{"compound": "As1 Ba2 Pd6 Si1", "space_group": "R-3m, rhombohedral", "method": "r²SCAN", "electric field gradient V_zz at As [×10²¹ V/m²]": 1.41, "asymmetry parameter of the electric field gradient at As": 0.00, "abs(C_Q) for As [MHz]": 10.6, "highest-frequency As NQR line [MHz]": 5.32}
{"compound": "Ag1 H6 Ir1 K2", "space_group": "P-3m1, trigonal", "method": "r²SCAN", "electric field gradient V_zz at H [×10²¹ V/m²]": 1.15, "asymmetry parameter of the electric field gradient at H": 0.04, "abs(C_Q) for H [MHz]": 0.080, "highest-frequency H NQR line [MHz]": 0.061}
{"compound": "Fe1 Pt12 Sn3", "space_group": "P4/mmm, tetragonal", "method": "r²SCAN", "electric field gradient V_zz at Fe [×10²¹ V/m²]": -0.50}
{"compound": "F7 Pb1 Ta1", "space_group": "P2₁/m, monoclinic", "method": "r²SCAN", "electric field gradient V_zz at Pb [×10²¹ V/m²]": -4.05, "asymmetry parameter of the electric field gradient at Pb": 0.47, "electric field gradient V_zz at Ta [×10²¹ V/m²]": -4.71, "asymmetry parameter of the electric field gradient at Ta": 0.31, "abs(C_Q) for Ta [MHz]": 361, "highest-frequency Ta NQR line [MHz]": 76.5}
{"compound": "Br1 Fe1 O2 Sr1", "space_group": "C2/m, monoclinic", "method": "r2SCAN+U", "electric field gradient V_zz at Sr [×10²¹ V/m²]": -3.43, "asymmetry parameter of the electric field gradient at Sr": 0.92, "abs(C_Q) for Sr [MHz]": 25.3, "highest-frequency Sr NQR line [MHz]": 3.92, "electric field gradient V_zz at Fe [×10²¹ V/m²]": -6.70, "asymmetry parameter of the electric field gradient at Fe": 0.64}
{"compound": "Au3 Ca1 Ga1", "space_group": "Pa-3, cubic", "method": "r²SCAN", "electric field gradient V_zz at Ca [×10²¹ V/m²]": 1.12, "asymmetry parameter of the electric field gradient at Ca": 0.00, "abs(C_Q) for Ca [MHz]": 1.11, "highest-frequency Ca NQR line [MHz]": 0.237, "electric field gradient V_zz at Ga [×10²¹ V/m²]": 6.36, "asymmetry parameter of the electric field gradient at Ga": 0.00}
{"compound": "Ga3 Mo2 Zn9", "space_group": "P-3m1, trigonal", "method": "r²SCAN", "electric field gradient V_zz at Ga [×10²¹ V/m²]": -15.7, "asymmetry parameter of the electric field gradient at Ga": 0.25, "abs(C_Q) for Ga [MHz]": 65.1, "highest-frequency Ga NQR line [MHz]": 32.9}
{"compound": "Cu5 Ni2 Rh1", "space_group": "C2/m, monoclinic", "method": "r²SCAN", "electric field gradient V_zz at Ni [×10²¹ V/m²]": -1.66, "asymmetry parameter of the electric field gradient at Ni": 0.27, "abs(C_Q) for Ni [MHz]": 6.50, "highest-frequency Ni NQR line [MHz]": 3.29, "electric field gradient V_zz at Rh [×10²¹ V/m²]": -3.65, "asymmetry parameter of the electric field gradient at Rh": 0.19}
{"compound": "Ca1 La1 Pt1 Rh1", "space_group": "Amm2, orthorhombic", "method": "r²SCAN", "electric field gradient V_zz at Ca [×10²¹ V/m²]": -1.26, "asymmetry parameter of the electric field gradient at Ca": 0.33, "abs(C_Q) for Ca [MHz]": 1.24, "highest-frequency Ca NQR line [MHz]": 0.264}
{"compound": "Au1 Ni2 Sb2 Sn2", "space_group": "R-3m, rhombohedral", "method": "r²SCAN", "electric field gradient V_zz at Sb [×10²¹ V/m²]": 7.65, "asymmetry parameter of the electric field gradient at Sb": 0.00, "abs(C_Q) for Sb [MHz]": 100, "highest-frequency Sb NQR line [MHz]": 30.1}
{"compound": "Au1 Ni1 Pd1 Zn3 Zr3", "space_group": "P-6, hexagonal", "method": "r²SCAN", "electric field gradient V_zz at Zn [×10²¹ V/m²]": -2.46, "asymmetry parameter of the electric field gradient at Zn": 0.87, "abs(C_Q) for Zn [MHz]": 7.27, "highest-frequency Zn NQR line [MHz]": 1.96}
{"compound": "C₁₂H₁₃ClN₂O₃", "space_group": "P2₁, monoclinic", "method": "r2SCAN+rVV10", "electric field gradient V_zz at Cl [×10²¹ V/m²]": 39.9, "asymmetry parameter of the electric field gradient at Cl": 0.08, "abs(C_Q) for Cl [MHz]": 78.9, "highest-frequency Cl NQR line [MHz]": 39.5}
{"compound": "Ga4 La1 Pd1", "space_group": "Cmcm, orthorhombic", "method": "r²SCAN", "electric field gradient V_zz at La [×10²¹ V/m²]": 5.86, "asymmetry parameter of the electric field gradient at La": 0.47, "abs(C_Q) for La [MHz]": 29.2, "highest-frequency La NQR line [MHz]": 6.11, "electric field gradient V_zz at Pd [×10²¹ V/m²]": -1.36, "asymmetry parameter of the electric field gradient at Pd": 0.89}
{"compound": "C1 S4 Sc5", "space_group": "I4/m, tetragonal", "method": "r²SCAN", "electric field gradient V_zz at C [×10²¹ V/m²]": 1.61, "asymmetry parameter of the electric field gradient at C": 0.00, "electric field gradient V_zz at S [×10²¹ V/m²]": 1.24, "asymmetry parameter of the electric field gradient at S": 0.35, "abs(C_Q) for S [MHz]": 2.08, "highest-frequency S NQR line [MHz]": 1.06}
{"compound": "Ga1 P1 Ti4", "space_group": "P4/mcc, tetragonal", "method": "r²SCAN", "electric field gradient V_zz at Ti [×10²¹ V/m²]": 1.37, "asymmetry parameter of the electric field gradient at Ti": 0.32, "abs(C_Q) for Ti [MHz]": 8.20, "highest-frequency Ti NQR line [MHz]": 1.74, "electric field gradient V_zz at Ga [×10²¹ V/m²]": 4.74, "asymmetry parameter of the electric field gradient at Ga": 0.00}
{"compound": "K2 Pu1 Sn1 Te4", "space_group": "P2/m, monoclinic", "method": "r2SCAN+rVV10", "electric field gradient V_zz at Sn [×10²¹ V/m²]": 2.25, "asymmetry parameter of the electric field gradient at Sn": 0.04}
{"compound": "C₁₁H₁₁NO₃", "space_group": "P-1, triclinic", "method": "r2SCAN+rVV10", "electric field gradient V_zz at N [×10²¹ V/m²]": -4.48, "asymmetry parameter of the electric field gradient at N": 0.72, "abs(C_Q) for N [MHz]": 2.21, "highest-frequency N NQR line [MHz]": 2.06}
{"compound": "La1 Ni1 Si2", "space_group": "Cmmm, orthorhombic", "method": "r²SCAN", "electric field gradient V_zz at La [×10²¹ V/m²]": -3.83, "asymmetry parameter of the electric field gradient at La": 0.48, "abs(C_Q) for La [MHz]": 19.1, "highest-frequency La NQR line [MHz]": 3.99, "electric field gradient V_zz at Ni [×10²¹ V/m²]": -2.07, "asymmetry parameter of the electric field gradient at Ni": 0.11}
{"compound": "Ca2 Cr2 O7", "space_group": "C2/m, monoclinic", "method": "r2SCAN+U", "electric field gradient V_zz at Ca [×10²¹ V/m²]": 2.47, "asymmetry parameter of the electric field gradient at Ca": 0.54, "abs(C_Q) for Ca [MHz]": 2.43, "highest-frequency Ca NQR line [MHz]": 0.506, "electric field gradient V_zz at Cr [×10²¹ V/m²]": 3.39, "asymmetry parameter of the electric field gradient at Cr": 0.71}
{"compound": "Ta4Co2N", "space_group": "Fd-3m", "method": "r²SCAN", "electric field gradient V_zz at Co [×10²¹ V/m²]": 2.67, "asymmetry parameter of the electric field gradient at Co": 0.00, "abs(C_Q) for Co [MHz]": 27.1, "highest-frequency Co NQR line [MHz]": 5.82, "electric field gradient V_zz at N [×10²¹ V/m²]": -0.06, "asymmetry parameter of the electric field gradient at N": 0.00}
{"compound": "Co4 Nb1 Sc3", "space_group": "I4/mmm, tetragonal", "method": "r²SCAN", "electric field gradient V_zz at Nb [×10²¹ V/m²]": -0.42, "asymmetry parameter of the electric field gradient at Nb": 0.00, "abs(C_Q) for Nb [MHz]": 3.27, "highest-frequency Nb NQR line [MHz]": 0.545, "electric field gradient V_zz at Co [×10²¹ V/m²]": 0.28, "asymmetry parameter of the electric field gradient at Co": 0.84}
{"compound": "Ag5InTe6", "space_group": "C2/m", "method": "r2SCAN+rVV10", "electric field gradient V_zz at In [×10²¹ V/m²]": 8.18, "asymmetry parameter of the electric field gradient at In": 0.01, "abs(C_Q) for In [MHz]": 153, "highest-frequency In NQR line [MHz]": 25.5}
{"compound": "Mg1 Pt3 Ti2", "space_group": "P4/mmm, tetragonal", "method": "r²SCAN", "electric field gradient V_zz at Mg [×10²¹ V/m²]": -0.11, "asymmetry parameter of the electric field gradient at Mg": 0.00, "abs(C_Q) for Mg [MHz]": 0.523, "highest-frequency Mg NQR line [MHz]": 0.157, "electric field gradient V_zz at Ti [×10²¹ V/m²]": 0.23, "asymmetry parameter of the electric field gradient at Ti": 0.00}
{"compound": "C₄H₄CuO₆", "space_group": "P2₁2₁2, orthorhombic", "method": "r2SCAN+rVV10", "electric field gradient V_zz at Cu [×10²¹ V/m²]": -17.7, "asymmetry parameter of the electric field gradient at Cu": 0.17, "abs(C_Q) for Cu [MHz]": 94.1, "highest-frequency Cu NQR line [MHz]": 47.3}
{"compound": "Ce1 Cl4 In1", "space_group": "C2/c, monoclinic", "method": "r2SCAN+U", "electric field gradient V_zz at In [×10²¹ V/m²]": -4.45, "asymmetry parameter of the electric field gradient at In": 0.20, "abs(C_Q) for In [MHz]": 83.2, "highest-frequency In NQR line [MHz]": 13.8}
{"compound": "Co4 Fe7 Ga1", "space_group": "P-1, triclinic", "method": "r²SCAN", "electric field gradient V_zz at Ga [×10²¹ V/m²]": 1.48, "asymmetry parameter of the electric field gradient at Ga": 0.78, "abs(C_Q) for Ga [MHz]": 6.10, "highest-frequency Ga NQR line [MHz]": 3.35}
{"compound": "I1 Ir1 O6 Sr1", "space_group": "P312, trigonal", "method": "r²SCAN", "electric field gradient V_zz at Sr [×10²¹ V/m²]": -6.04, "asymmetry parameter of the electric field gradient at Sr": 0.00, "abs(C_Q) for Sr [MHz]": 44.5, "highest-frequency Sr NQR line [MHz]": 7.42, "electric field gradient V_zz at I [×10²¹ V/m²]": 10.1, "asymmetry parameter of the electric field gradient at I": 0.00}
{"compound": "C1 Hf1 Ti1 Zn1", "space_group": "R3m, rhombohedral", "method": "r²SCAN", "electric field gradient V_zz at C [×10²¹ V/m²]": 0.23, "asymmetry parameter of the electric field gradient at C": 0.00}
{"compound": "Br8 Cd1 Fe2", "space_group": "C2/m, monoclinic", "method": "r2SCAN+U+rVV10", "electric field gradient V_zz at Cd [×10²¹ V/m²]": 2.19, "asymmetry parameter of the electric field gradient at Cd": 0.79, "electric field gradient V_zz at Fe [×10²¹ V/m²]": -4.07, "asymmetry parameter of the electric field gradient at Fe": 0.53}
{"compound": "Ca3 Dy2 N6 U1", "space_group": "C2/m, monoclinic", "method": "r²SCAN", "electric field gradient V_zz at U [×10²¹ V/m²]": 15.1, "asymmetry parameter of the electric field gradient at U": 0.10}
{"compound": "Ce2 Cl6 K1", "space_group": "C2/c, monoclinic", "method": "r2SCAN+U", "electric field gradient V_zz at K [×10²¹ V/m²]": -1.70, "asymmetry parameter of the electric field gradient at K": 0.51, "abs(C_Q) for K [MHz]": 2.47, "highest-frequency K NQR line [MHz]": 1.29}
{"compound": "hcp In", "space_group": "P63/mmc", "method": "r²SCAN", "electric field gradient V_zz at In [×10²¹ V/m²]": 0.54, "asymmetry parameter of the electric field gradient at In": 0.00, "abs(C_Q) for In [MHz]": 10.2, "highest-frequency In NQR line [MHz]": 1.69, "lab value": "In (I4/mmm): quadrupole coupling 45.24 MHz (for In, for ¹¹⁵In, at 4.2 K, by nuclear quadrupole resonance, on a polycrystal)"}